DFT results

When the PbS(100) (Fm-3m)/Sr2TiO4(001) (I4/mmm) interface is calculated with r2SCAN+rVV10, the work of separation is 0.59 J/m², the shortest distance across is 2.38 Å and the interface dipole is 1.68 eV. We ran DFT (r2SCAN) on Y4Au9Al13 in P-6m2 and found that its elastic constant (C11) is 165 GPa, its elastic constant (C12) is 96.2 GPa, its elastic constant (C13) is 88.3 GPa, its elastic constant (C33) is 168 GPa and its elastic constant (C44) is 56.2 GPa. We ran DFT (r2SCAN) on LaMg8Pd4 in I4/mmm and found that its volume is 19.4 Å³ per atom. We ran r2SCAN+rVV10 on In2GeTe4 in I-4 and found that its density is 5.33 g/cm³. When Ba6Pd2P in Pnnm is calculated with DFT (r2SCAN), the volume is 46.4 Å³ per atom. We ran WC on CrCu2In in Fm-3m and found that its volume is 14.3 Å³ per atom. When zinc blende HgTe (4 GPa) is calculated with Stillinger-Weber (force field), the volume is 31.0 Å³ per atom. Experiment gives HgTe (F-43m) at ambient pressure a volume of 33.70 Å³/atom (diffraction). We ran DFT-PBEsol on CaRhN in P42/mmc and found that its lowest optical phonon at the zone centre (negative if imaginary) is 89.25 cm⁻¹. We ran r2SCAN + SOC on Ni6PtSb in Fm-3m and found that its orbital moments (spins along a, Ni) is 0.029 μB and its orbital moments (spins along a, Pt) is 0.077 μB. When BaCa6O(AsO4)4 in R-3m is calculated with DFT (r2SCAN), the calculated band gap is 3.50 eV. When TaIr2Co in Ama2 is calculated with DFT-PBEsol, the density of states within about 0.2 eV of the Fermi level is 0.567 states/eV per atom, the shear modulus (Hill average) is 173.6 GPa, the Young's modulus (Hill average) is 442.1 GPa, the Poisson's ratio (Hill average) is 0.273, the longitudinal speed of sound in a polycrystal is 5.439 km/s and the transverse speed of sound in a polycrystal is 3.038 km/s. We ran r2SCAN+rVV10 on AuAlTe in C2/m and found that its states at the Fermi level per eV per atom of its element (Au 5d) is 0.010, its states at the Fermi level per eV per atom of its element (Al 3p) is 0.066, its states at the Fermi level per eV per atom of its element (Te 5s) is 0.006 and its states at the Fermi level per eV per atom of its element (Te 5p) is 0.078. We ran DFT (r2SCAN) on Nd2Te4O11 in C2/c and found that its bulk modulus is 55 GPa. When LiNb3O8 in C2/c is calculated with DFT (r2SCAN), the highest phonon frequency is 905 cm-1, the highest longitudinal phonon frequency at gamma is 897 cm-1, the mean phonon frequency is 376 cm-1, the Debye temperature of the mean phonon frequency is 722 K, the widest phonon gap is 73 cm-1 and the zero point energy is 70.0 meV/atom. We ran r2SCAN+rVV10 on ordered GeSe0.5S0.5 in P21/m and found that its elastic constant (C46) is 0.7 GPa. We ran DFT (r2SCAN) on Rb2Li2HfO4 in C2/m and found that its electron mass (along b) is 0.44 m_e, its electron mass (along c) is 0.82 m_e and its electron mass (normal to the bc plane) is 7.0 m_e.